DFT results

Compound	Symmetry	Case	Functional	Remark	Volume [Å³/atom]	experiment
Ba2 Hf1 S2 Se2	I4/mmm	-	HSE06	-	28.8	-
TiPt2SSe5	P3m1	+3% biaxial strain in the (0001) plane	GFN1-xTB (tight binding)	doubtful: it relaxed to a cell whose proportions differ from the given one's by over 8%	18.8	-
Au2 Cs1 K2 P2 Rb1	Pm	(001) biaxial strain, ε = +2%	HSE06	-	32.0	-
post-titanite CaGe2O5	-	-	r²SCAN	-	10.8	CaGe2O5 (P1): volume = 11.28 Å³/atom (diffraction)
Sb4AlNAs4	I-4	-	LDA	-	23.4	-
Sr8Al3	P-1	-	r²SCAN	-	39.5	-
Ca4 In1 Sb1	P4/mmm	-	r²SCAN	-	35.8	-
Lu6 Zn23	Fm-3m	-	r²SCAN	-	16.4	-